DFT results

r2SCAN+rVV10 run on C4H14Cl2N2Pd (P2_1/c, monoclinic) finished: average volume per atom = 9.7 Å³ per atom; vs experiment: volume 10.42 Å³/atom (293 K, diffraction)
r2SCAN+D3(BJ) run on AlSbGa2Se4Te2 (R3m, rhombohedral), superlattice, 2/2 stacking finished: average volume per atom = 26.5 Å³ per atom
r2SCAN+rVV10 run on C20H24Br2N8O6S2 (P-1, triclinic) finished: carbon 2p occupation number per atom = 2.7, barycentre of the filled part of the C 2p band referenced to the valence band edge E_v = -5.01 eV, hydrogen 1s occupation number per atom = 0.6, barycentre of the filled part of the H 1s band referenced to the valence band edge E_v = -6.95 eV, oxygen 2p occupation number per atom = 4.9, barycentre of the filled part of the O 2p band referenced to the valence band edge E_v = -3.54 eV
r2SCAN+rVV10 run on TiTa2Se6 (C2/m, monoclinic) finished: interband ε_2 at 0.5 eV = 16, interband ε_2 at 0.75 eV = 10, interband ε_2 at 1 eV = 11, interband ε_2 at 1.25 eV = 13, interband ε_2 at 1.5 eV = 12, interband ε_2 at 2 eV = 4.9
r2SCAN + SOC run on AlGeS (R-3m, rhombohedral), conduction-band electrons (remark: The undoped crystal's own electrons and holes change the coefficient by 10 μV/K or more up to 10¹⁸ per cm³ at 600 K and up to 10¹⁹ at 900 K, and the second set's often at heavier doping and lower temperature too. Those values hang on the gap, and on giving electrons and holes the same relaxation time. r2SCAN usually makes a gap too narrow. HSE06 gives these bands a gap of 0.78 eV) finished: thermopower at 300 K for a doping level of 1e+18 cm⁻³ = -564 μV K⁻¹, thermopower at 300 K for a doping level of 1e+19 cm⁻³ = -366 μV K⁻¹, thermopower at 300 K for a doping level of 1e+20 cm⁻³ = -176 μV K⁻¹, thermopower at 300 K for a doping level of 1e+21 cm⁻³ = -50 μV K⁻¹
HSE06 run on Gd2BiAuO6 (P-1, triclinic) finished: computed E_g^dir = 1.79 eV, computed energy gap including spin-orbit interaction = 1.71 eV
r2SCAN run on Sr2HfPtO6 (C2/m, monoclinic), +3% biaxial strain parallel to (001), zero out-of-plane strain finished: lowest optical-branch frequency at the BZ center (negative for an imaginary mode) = 34.60 1/cm, average ε_∞ = 5.229, directionally averaged long-wavelength refractive index = 2.287
HSE06 run on C (Fd-3m), B on C's site next to P on C's site finished: pair binding energy (E_F at the VBM, positive if bound) = 0.90 eV, pair binding energy (E_F at midgap, positive if bound) = 0.90 eV, pair binding energy (E_F at the CBM, positive if bound) = 0.42 eV, pair binding energy (neutral pair from neutral constituents, positive if bound) = 5.72 eV
r2SCAN run on Cs2PtHgBr6(100) slab (I4/mmm, tetragonal), 3.9 Å thick layer finished: conduction band minimum below the vacuum level = 4.04 eV
r2SCAN run on YInS3 (R-3, rhombohedral) finished: average Bader volume per Y atom = 14.7 Å^3, average Bader volume per In atom = 15.6 Å^3, average Bader volume per S atom = 29.6 Å^3
r2SCAN with HSE06 band edges run on nickel disilicide/silicon (111), with segregated H (remark: this method failed its lab check) finished: Φ_Bn = 0.45 eV, Φ_Bp = 0.67 eV
r2SCAN run on MgTi3C2N2 (R-3m, rhombohedral) finished: D_calc = 4.58 g/cm³, formation energy ΔE_cp relative to the most competing phases = 22 meV per atom, cohesive energy E_c = 6.33 eV/atom, electronic DOS g(E_F) = 0.07 per eV per atom
r2SCAN run on Sc5Mg2Ag2Zn (P4/mbm, tetragonal) finished: average Bader volume per Sc atom = 15.1 Å^3, average Bader volume per Mg atom = 18.1 Å^3, average Bader volume per Ag atom = 37.3 Å^3, average Bader volume per Zn atom = 34.9 Å^3
PBEsol run on ordered Ta3Al0.5Ga0.5 (Amm2, orthorhombic), superlattice, 1/1 stacking finished: average volume per atom = 17.0 Å³ per atom
PBEsol run on NaHoS2 (R-3m, rhombohedral) (remark: not the ground state) finished: unit-cell edge length a = 3.927 Å, lattice parameter c = 19.64 Å, D_calc = 4.785 g/cm³, average nearest-neighbour interatomic distance = 2.753 Å; vs experiment: a = 3.949, c = 19.86 Å (powder, diffraction)
r2SCAN+rVV10 run on ThTe (Pm-3m, cubic) finished: D_calc = 10.50 g/cm³, formation energy ΔE_cp relative to the most competing phases = -93 meV per atom, cohesive energy E_c = 5.71 eV/atom, electronic DOS g(E_F) = 0.42 per eV per atom; vs experiment: density 10.65 g/cm³ (CsCl type, X-ray density)